Computed values

Formula & Symmetry & Functional & Remark & V/N [Å^3/atom] & experimental value \\
\hline
TaNb₂S₆H₃ & Cm, #8 & SevenNet-0+D3(BJ) (machine-learned potential) & - & 15.7 & - \\
Sr2InGa3S8 & P222 & PET-MAD-S 1.6 (machine-learned potential) & - & 24.4 & - \\
RbNaS & P-6m2 & MACE-MPA-0 (machine-learned potential) & - & 30.5 & RbNaS (P4/nmm): volume 27.78 Å³/atom (diffraction) \\
BaAgAu₄ intermetallic & F-43m, #216 & r2SCAN & - & 21.6 & - \\
silicon diphosphate & P6₃/m, #176 & r²SCAN+rVV10 & - & 11.4 & SiP2O7 (P21/c): volume 10.88 Å³/atom (diffraction) \\
tin ditelluride & R-3m, #166 & r²SCAN+rVV10 & - & 31.8 & - \\
NbCo3S4 & P-43m & MACE-MPA-0 (machine-learned potential) & not the ground state & 18.1 & - \\
Nb₃GeN & Cmcm, #63 & r2SCAN & - & 14.5 & - \\
Al₅Ga intermetallic & C2, #5 & HSE06 & - & 22.9 & - \\
strontium calcium bismuth oxide (SrCaBi₄O₈) & Cm, #8 & r²SCAN+D4 & - & 17.6 & - \\
radium tin oxide (Ra₂SnO₄) & I4/mmm, #139 & HSE06 & - & 17.3 & - \\
BiTiSiO5 & P212121 & r²SCAN+U+rVV10 & - & 12.3 & - \\